First-principles data

r²SCAN, Reuss's bound at 300 K gives wurtzite CuH a bulk modulus B_0 of 103 GPa. As measured, it has a bulk modulus of 72 GPa (wurtzite, powder, equation of state from earlier experiment).

r²SCAN+rVV10 with HSE06 band edges gives actinium-site dysprosium in hexagonal AcCl3 (P63/m) an unpaired electron count excluding 4f shells at charge +1 of 1, an unpaired electron count excluding 4f shells at charge 0 of 0.00 and an unpaired electron count excluding 4f shells at charge -1 of 1.

r²SCAN+rVV10 predicts that tetragonal LiLaSb2 (P4/nmm) has a formation energy per atom of -1.06 eV per atom.

r²SCAN predicts that tetragonal Ti5TaIn4 (P4/mmm) has a calculated electronic band gap of 0.00 eV.

r²SCAN gives CoSn (Pnma) a stiffness coefficient c11 of 166 GPa, a stiffness coefficient c12 of 93.2 GPa, a stiffness coefficient c13 of 110 GPa, a stiffness coefficient c22 of 133 GPa, a stiffness coefficient c23 of 60.3 GPa and a stiffness coefficient c33 of 123 GPa.

r²SCAN+rVV10 gives 2H-MoS2 (P63/mmc) a modulus of rigidity (G) of 40 GPa and a Young modulus of 97 GPa. In experiments on it, the Young's modulus is 330 GPa (suspended thin sheets, average).

r²SCAN+rVV10 with HSE06 band edges gives a bilayer with PtSe2 on top of PtSeS (remark: this method failed a lab check: barrier for holes) a valence band step from PtSe2 to PtSeS of -0.735 eV.

r²SCAN+rVV10 gives Pt2In3 (P-3m1) a calculated density of 12.29 g cm⁻³, an energy above the lowest-energy combination of other phases of 0 meV/atom, a cohesive energy (E_coh) of 4.63 eV per atom and a DOS at E_F of 0.21 per eV per atom.

r²SCAN gives Ti4Cu3Zn2 (C2/m) a number of electrons in occupied 3d states per Ti atom of 3.1, a Ti 3d-band center vs. E_F (occupied states) of -1.54 eV, a number of electrons in occupied 3d states per Cu atom of 9.7, a Cu 3d-band center vs. E_F (occupied states) of -3.41 eV, a number of electrons in occupied 3d states per Zn atom of 9.9 and a Zn 3d-band center vs. E_F (occupied states) of -7.25 eV.

r²SCAN+rVV10 predicts that Pr2O2Se (0001) covered by LaOS (110) has a separation work of 0.82 J m⁻², a shortest interatomic distance across the interface of 2.32 Å and a dipole-induced potential shift at the interface of -0.70 eV.

r²SCAN predicts that ScTi2Ni2 (P4/mbm) has a plasma energy ħω_p of 2.40 eV, a r.m.s. Fermi speed of 2.04 ×10⁵ m/s, a figure of merit ρ_0λ of 18.6 ×10⁻¹⁶ Ω m², a lowest plasma frequency ω_p of 2.39 eV, a ħω_p (max) of 2.42 eV and a ρ × λ (best axis) of 18.0 ×10⁻¹⁶ Ω m².

r²SCAN gives Rb3Ca(PO4)2 (C2/m) a hull distance of 30 meV/atom, a cohesive energy (E_coh) of 4.94 eV per atom and a calculated density of 3.58 g cm⁻³.

r²SCAN+rVV10 predicts that the Al2O3 (0001) (corundum type)/Ir (001) interface (remark: this method failed a lab check: a work of adhesion's change between two substrates) has an ideal work of separation (W_sep) of 1.46 J m⁻², a work of adhesion (capped at twice the metal surface energy) of 1.46 J m⁻² and a wetting angle of 126 °.

r²SCAN predicts that tetragonal LaScO3 (I4/mcm) has a hull distance of 49 meV/atom, a cohesive energy (E_coh) of 7.08 eV per atom and a calculated density of 5.84 g cm⁻³. Measurements on LaScO3 (perovskite, Pnma) find a density of 5.786 g/cm³ (from unit-cell volume).

r²SCAN gives ScBiO3 (P21/c) a volume of 14.0 Å³/atom. As measured, ScBiO3 (C2) has a volume of 13.73 Å³/atom (diffraction).

PBEsol predicts that SrSeO4 (Ia-3d) has a formation energy per atom of -1.66 eV per atom. Experiment gives SrSeO4 (P21/c) a formation enthalpy of -1143 kJ/mol (298 K).

r²SCAN+rVV10 predicts that the hexagonal Th5Bi3 (10-11) surface (P63/mcm) (terminated by a half-occupied layer of Th over Bi, Th, ThBi, Th, Bi, 2 Th and Bi) has a workfunction of 3.28 eV.

r²SCAN predicts that tetragonal Sn2GeSi (I-42d) has a static relative permittivity of 18.2.

r²SCAN+rVV10 gives Sb2Te3 (0001) covered by TiAlN2 (001) [rock salt (100)] (remark: this method failed a lab check: work of separation) a separation work of 0.94 J m⁻².

r²SCAN+rVV10 shifted to the HSE06 gap gives orthorhombic Ag2CdSiTe2Se2 (Fmm2) a static refractive index n(0) of 2.81, a high-frequency dielectric constant ε_∞ of 7.88, a refractive index at 589 nm of 3.06, an optical birefringence (λ → ∞) of 0.108, a birefringence at 589 nm of 0.495 and a direct absorption edge (α = 1 μm⁻¹) of 1.30 eV.

LDA predicts that tetradymite-type Bi2Te2Se (+3% uniaxial strain along [1-100]) has a lowest zone-centre optic mode frequency (negative when imaginary) of 41.73 cm-1.

r²SCAN+D4 predicts that tetragonal BaLa2ZnO5 (I4/mcm) has a formation energy per atom of -3.12 eV per atom.

PBEsol predicts that hexagonal Rh4Co5Ni (P-6m2) (+1% uniaxial strain along [11-20]) has a unit-cell parameter a of 2.587 Å, a unit cell dimension c of 20.41 Å, a calculated density of 10.66 g cm⁻³, a mean NN distance of 2.478 Å, a shortest center-to-vertex distance in the Ni coordination polyhedron of 2.436 Å and a distance from Ni to its farthest first-shell neighbor of 2.613 Å.

r²SCAN gives Zr2Ni2InBi (I-42d) (at 600 K) an upper cut-off frequency enclosing 50% of the integrated spectral thermal conductivity κ(ω) for 100 nm grains of 69 cm-1 and an upper cut-off frequency enclosing 90% of the integrated spectral thermal conductivity κ(ω) for 100 nm grains of 157 cm-1.

r²SCAN predicts that Ca2Ir2B (Immm) has a stiffness coefficient c11 of 166 GPa, a stiffness coefficient c12 of 53.7 GPa, a stiffness coefficient c13 of 47.0 GPa, a stiffness coefficient c22 of 133 GPa, a stiffness coefficient c23 of 50.3 GPa and a stiffness coefficient c33 of 177 GPa.

HSE06 gives a missing copper atom in kesterite Cu2BeSnSe4 (site 2a at 0 0 0) a trap level E_t − E_v (0/1-) of 0.06 eV and a trap depth E_c − E_t (0/1-) of 1.14 eV.

r²SCAN predicts that YbRh2SiP (I4mm) has a partial DOS of Yb 5d states at E_F per eV and Yb atom of 0.35, a partial DOS of Yb 4f states at E_F per eV and Yb atom of 1.13, a partial DOS of Rh 4d states at E_F per eV and Rh atom of 0.45, a partial DOS of Si 3p states at E_F per eV and Si atom of 0.16 and a partial DOS of P 3p states at E_F per eV and P atom of 0.28.

r²SCAN+rVV10 predicts that monoclinic BaZnInBi2 (C2/m) has an ε_2^inter(3 eV) of 17 and an ε_2^inter(5 eV) of 5.4.

r²SCAN gives orthorhombic Pd3Ag4Au (Immm) an ε_2^inter(3 eV) of 8.4 and an ε_2^inter(5 eV) of 4.2.

r²SCAN predicts that BaSeO4 (I41/a) has a stiffness coefficient c16 of -16.7 GPa.

r²SCAN+U predicts that CuAl2O4 (I41/amd) has a principal EFG component V_zz at the Cu site of -25.6 ×10²¹ V/m², a copper electric field gradient (EFG) asymmetry parameter of 0.00, a Cu NQCC (absolute value) of 136 MHz, a highest Cu NQR frequency of 68.2 MHz, a principal EFG component V_zz at the Al site of 0.91 ×10²¹ V/m² and an aluminum electric field gradient (EFG) asymmetry parameter of 0.98.

r²SCAN and r²SCAN+rVV10 gives monoclinic AsSeS (P21) (remark: signs depend on the cell's orientation) a r22^ion of 3.08 pm/V, a r12^ion of -1.37 pm/V, a r41^ion of 1.03 pm/V, a r43^ion of -1.11 pm/V, a r61^ion of -0.11 pm/V and a r52^ion of -0.17 pm/V.